Computed values

Crystal & Symmetry & Case & Functional & Remark & Result & experiment \\
\hline
monoclinic In$_4$Sn & C2/m, no. 12 & - & TM & - & theoretical E$_g$ 0.00 eV & - \\
tetragonal Ba$_7$BiO$_2$Sb$_2$ & I4/mmm, no. 139 & neutral vacant O site, 24 atoms per supercell & DFT-HSE06 & - & near-Fermi-level density of states (DOS, window half-width ≈ 0.4 eV) 0.565 states/eV per atom & - \\
tetragonal MgS$_4$Zn$_3$ & P$\bar{4}$m2, no. 115 & - & DFT-r2SCAN & without LO-TO splitting & highest optical phonon frequency at Γ 404 cm-1 & - \\
Cs4EuBr6 & R-3c & - & DFT-HSE06 & - & theoretical E$_g$ 3.18 eV & - \\
orthorhombic EuNpO$_3$ & Pnma, no. 62 & - & r2SCAN+U & - & net magnetization 2.00 μB per atom & - \\
orthorhombic AlGa$_2$Ge$_2$IrSc$_3$ & Amm2, no. 38 & - & DFT-r2SCAN & - & DOS(E$_F$) (with SOC) 0.26 per eV per atom & - \\
orthorhombic AsLaO$_2$Ti(112) & Cmcm, no. 63 & O termination above La & DFT-r2SCAN & - & electron work function 3.91 eV & - \\
monoclinic B$_5$O$_{10}$YZn & P2$_1$/c, no. 14 & - & DFT-r2SCAN & - & average Bader volume of Y 12.2 Å³; average Bader volume of Zn 9.3 Å³; average Bader volume of B 1.3 Å³; average Bader volume of O 12.4 Å³ & - \\
Pm$\bar{3}$m TmIn$_3$ (111)/Fm$\bar{3}$m zirconia (111) Schottky contact & - & - & r2SCAN+rVV10 with HSE06 band edges & this method failed a lab check: a barrier's change between two metals on one substrate; 4f levels left out & electron injection barrier 1.30 eV; hole injection barrier 3.69 eV & - \\
orthorhombic InNiSc & Pmma, no. 51 & - & DFT-r2SCAN & - & average Bader volume of Sc 11.6 Å³; average Bader volume of Ni 18.4 Å³; average Bader volume of In 23.3 Å³ & - \\
2D heterostructure PtTeS/zirconium disulfide & - & - & HSE06 with r2SCAN's spin-orbit shift & - & theoretical E$_g$(bottom layer) 1.98 eV; theoretical E$_g$(top layer) 1.23 eV & - \\
tetragonal BaMn$_2$O$_5$Pr & P4/mmm, no. 123 & - & DFT-r2SCAN & - & Mn–O nearest-neighbor distance 1.99 angstrom; Pr–O nearest-neighbor distance 2.51 angstrom; Ba–O nearest-neighbor distance 2.81 angstrom & - \\
orthorhombic Ce$_2$Ir$_3$Si$_5$ & Ibam, no. 72 & - & DFT-r2SCAN & - & DOS(E$_F$) (with SOC) 0.58 per eV per atom & - \\
monoclinic C$_{16}$H$_{18}$O$_2$ & C2/c, no. 15 & - & r2SCAN+rVV10 & - & electric field gradient (EFG) V$_{zz}$ at oxygen nuclei 17.1 ×10²¹ V/m²; η of the EFG at O 0.75; unsigned quadrupole coupling constant (QCC) of O 10.6 MHz; highest zero-field quadrupole resonance frequency of the O nuclei 2.92 MHz & - \\
monoclinic Ac$_2$N$_4$Sr$_3$ & C2/m, no. 12 & - & DFT-r2SCAN & - & lightness (L*) 61; a* (CIELAB colour) -8; CIELAB b* (+ yellow, − blue) 2; chroma in the CIE L*a*b* colour space 8 & - \\
SmDyCF2 & P3m1 & - & DFT-HSE06 & 4f levels left out & theoretical smallest direct gap 1.92 eV & - \\
orthorhombic CrCuGeS$_4$ & Imma, no. 74 & temperature: 600 K & DFT-r2SCAN & - & third-order force as a percentage of the second-order force for classical thermal displacements 24; Γ$_{4ph}$ as a percentage of Γ$_{total}$ for heat-carrying phonons 12; percentage of κ$_{lat}$ carried by phonon coherences 7 & - \\
alpha-AuTi & - & - & optB86b-vdW & - & volume 16.7 A^3/atom & AuTi (Pm-3m): volume = 17.23 Å³/atom (diffraction) \\
triclinic Ge$_3$MoO$_6$ & P$\bar{1}$, no. 2 & - & r2SCAN+U+rVV10 & - & net magnetization 0.00 μB per atom & - \\
Au4GaSn2Sb & P2/m & - & DFT-r2SCAN & - & bare intraband plasma frequency ħω_p 8.63 eV; smallest principal value of unscreened ħω_p 8.13 eV; lowest plasmon energy ħω_pl 10.32 eV; LSPR quality factor −ε′/ε″ (λ = 633 nm) 1.0; solar-weighted absorptance of an optically thick sample 16 %; T$_{lum}$ (film thickness 10 nm) 15 % & - \\
orthorhombic CuGa$_6$Pd$_5$ & Cmmm, no. 65 & - & DFT-r2SCAN & - & reflectance at a wavelength of 450 nm 51 %; reflectance at a wavelength of 550 nm 59 %; reflectance at a wavelength of 633 nm 62 %; reflectance at a wavelength of 650 nm 63 % & - \\
tetragonal Ag$_2$MnPt$_5$ & I4/mmm, no. 139 & - & DFT-r2SCAN & - & lightness (L*) 83; a* (CIELAB colour) 2; CIELAB b* (+ yellow, − blue) 0.00; chroma in the CIE L*a*b* colour space 2 & - \\
orthorhombic AgHfS$_5$Sr$_2$ & Cmc2$_1$, no. 36 & - & DFT-r2SCAN & - & average Bader volume of Ag 19.9 Å³; average Bader volume of Sr 18.6 Å³; average Bader volume of Hf 12.6 Å³; average Bader volume of S 27.7 Å³ & - \\
triclinic C$_{14}$H$_{12}$ClNO$_2$ & P$\bar{1}$, no. 2 & - & r2SCAN+rVV10 shifted to the HSE06 gap & - & 589 nm refractive index along an indicatrix axis inclined at 17° to b 1.61; real part of the refractive index for E ∥ a at 589 nm 1.89; refractive index at 27° from [001] at a wavelength of 589 nm 2.19 & - \\